Simulation summary

At the DFT-r2SCAN level, Zr2Pt9Sn (space group P4/mmm) shows a L* of 81, a CIE a* of 2, a CIE 1976 b* coordinate of -3 and a C*ab of 3.
According to DFT-HSE06, an orthorhombic Gd1 La7 O12(011) slab (space group I2_12_12_1) (LaO2-terminated, with O, 2 La, O, LaO2 and Gd beneath, from the bulk band edges) has a surface electron affinity of 0.03 eV.
According to DFT (LDA), chalcopyrite ZnSnP2 (space group I-42d) (remark: of the electrons alone, at long wavelengths) has a refractive index of 3.56 and a birefringence of 0.0114.
As measured, BiSI (Pnma) has a = 8.513, b = 4.176, c = 10.262 Å (powder X-ray diffraction, on the paper's own axes). At the rev-vdW-DF2 level, demicheleite-(I) (BiSI) (space group Pnma) shows a unit-cell edge length a of 8.536 angstrom, a cell parameter along the b axis of 4.175 angstrom and a unit cell dimension c of 10.374 angstrom.
At the r2SCAN+rVV10 and r2SCAN level, orthorhombic P1 Pd1 S1 (space group Pbcn) shows a frequency of the strongest Raman-active phonon of 104 cm-1, an area percentage of the strongest Raman peak of 23, a Raman scattering efficiency S of the strongest mode of 5900 ×10⁻⁹ per cm per sr, a Raman efficiency summed over all modes of 26000 ×10⁻⁹ per cm per sr and an average electronic dielectric constant of 12.12.
According to rev-vdW-DF2, rhombohedral LiH3N3C3Se3Cl (space group R3m) (at 2 gigapascals) has an average volume per atom of 16.4 Å^3/atom.
According to r2SCAN+rVV10 shifted to the HSE06 gap, rhombohedral Cl1 Cu1 P1 Sm1 (space group R-3m) (remark: 4f levels left out) has a calculated energy difference ΔE (absorption onset minus band gap) of 0.59 eV, a direct optical absorption onset E_onset at 10 μm⁻¹ of 1.96 eV, a direct absorption coefficient at 589 nm of 10 per μm and an ideal solar conversion efficiency of a 0.5 micron thick PV cell without phonon-assisted absorption of 16.0 %.
At the revPBE level, Cr2AlC MAX phase (space group P6_3/mmc) shows an elastic stiffness c33 of 344 GPa, an elastic stiffness c44 of 123 GPa and an elastic stiffness c66 of 134 GPa.
According to DFT-r2SCAN, tetragonal Au1 La1 Ni1 Sn2 (space group P4/nmm) has an unscreened Drude plasma frequency ħω_p of 4.72 eV, a minimum unscreened plasma energy over polarizations of 3.98 eV, a lowest plasmon energy of 12.92 eV, a solar absorptance of an opaque sample of 44 %, a visible transmittance T_vis at a film thickness of 10 nm of 29 % and an energy width ΔE of the hyperbolic window of 0.00 eV.
According to r2SCAN+rVV10 with HSE06 band edges, the As_{In} defect in tetragonal Al1 As3 In2 (space group I-4m2) (at the chemical potential limit most favorable to the defect) has a defect formation energy of the +2 charge state for EF at the valence band edge of 0.61 eV, a defect formation energy of the +1 charge state for EF at the valence band edge of 0.72 eV, a defect formation energy of the 0 charge state for EF at the valence band edge of 1.24 eV and a defect formation energy of the -1 charge state for EF at the valence band edge of 2.77 eV.
At the r2SCAN+U level, hexagonal Cs1 Fe1 O2 (space group P6_322) shows a D_calc of 4.78 g/cm^3 and a decomposition energy (negative if stable) of 95 meV atom⁻¹.
According to r2SCAN+rVV10, amorphous Nb53Ta47 oxide (remark: a learned potential made the glass; the cells have voids) has a harmonic heat capacity at 100 K of 0.158 J g⁻¹ K⁻¹, a harmonic heat capacity at 150 K of 0.234 J g⁻¹ K⁻¹, a harmonic heat capacity at 200 K of 0.292 J g⁻¹ K⁻¹, a harmonic heat capacity at 250 K of 0.337 J g⁻¹ K⁻¹, a harmonic heat capacity at 300 K of 0.370 J g⁻¹ K⁻¹ and a harmonic heat capacity at 400 K of 0.414 J g⁻¹ K⁻¹.
At the r2SCAN+rVV10 shifted to the HSE06 gap level, InSbSe3 (space group Pnma) shows a calculated energy difference ΔE (absorption onset minus band gap) of 0.16 eV, a direct optical absorption onset E_onset at 10 μm⁻¹ of 2.25 eV, a direct absorption coefficient at 589 nm of 6.3 per μm and an ideal solar conversion efficiency of a 0.5 micron thick PV cell without phonon-assisted absorption of 24.0 %.
According to r2SCAN+rVV10, vacancy-ordered double perovskite Cs2PdBr6 (space group Fm-3m) has an average Bader volume per Cs atom of 35.5 Å^3, an average Bader volume per Pd atom of 14.2 Å^3 and an average Bader volume per Br atom of 34.7 Å^3.
According to OFR2, cubic K1 O6 Pb1 Ta2 (space group Fm-3m) (+1% strain applied along the [110] axis) has a DOS within ~0.2 eV of EF of 0.249 states/eV per atom.
At the DFT-r2SCAN level, La3Pt8Ga3 (space group C2/m) shows a density of states at the Fermi level of 0.32 per eV per atom.